monoclinic Bi$_{2}$TaNbO$_{8}$ (C2, #5) was studied in HSE06, where its theoretical band gap equals 3.81 eV.
Within r2SCAN, orthorhombic FeInN2 (Pna21) is found to have a mean electron mass of 0.72 m_e.
tetragonal TiTaRuAl (P4mm, #99) was studied in r2SCAN, where its bulk modulus equals 159 GPa.
Within r2SCAN, PdCuAu (P4/mmm) is found to have a net moment of 0.00 μB/atom.
Within SCAN, anti-Ruddlesden-Popper Sr$_{4}$Sb$_{2}$O is found to have a theoretical smallest direct gap of 1.426 eV.
rhombohedral CsICl$_{2}$ (R$\bar{3}$m, #166) was studied in r²SCAN+rVV10, where its density equals 4.01 g/cm³ and its cohesive energy equals 2.60 eV/atom. In the lab, it shows a density of 3.86 g/cm³.
rhombohedral Y$_{2}$Co$_{8}$Ni$_{9}$ (R$\bar{3}$m, #166) was studied in r2SCAN, where its largest atomic moment equals 1.95 μB, its magnetisation equals 0.91 T, its size of the spin polarisation at Fermi level equals 56 % and its lead of parallel spins over the best other order equals 68 meV per magnetic atom.
Within PBEsol, rock salt MgO (-1% isotropic strain within the (001) plane) is found to have a bulk modulus of 166 GPa. Experimentally, unstrained MgO (rocksalt, Fm-3m) has a bulk modulus of 161.6 GPa (single crystal, ultrasonic resonance).
rhombohedral LuAlO$_{3}$ (R3c, #161) was studied in r2SCAN, where its density equals 8.30 g/cm³, its energy above competing phases equals 60 meV/atom and its cohesive energy equals 6.85 eV/atom. As measured, LuAlO3 (Pnma) has a density of 8.4 g/cm³ (298 K, Ce-activated).
tetragonal NaOH (P4/nmm, #129) was studied in rev-vdW-DF2, where its density equals 2.01 g/cm³ and its energy above competing phases equals 25 meV/atom. Experimentally, NaOH (Cmcm) has a density of 2.03 g/cm³.
rhombohedral Bi$_{8}$Te$_{9}$ (R$\bar{3}$m, #166) was studied in PBE, where its density equals 7.56 g/cm³, its energy above competing phases equals 3 meV/atom, its cohesive energy equals 2.68 eV/atom and its states at Fermi level equals 0.03 per eV per atom.
Within PBE, BiIrSe (P213) is found to have a net moment of 0.00 μB/atom.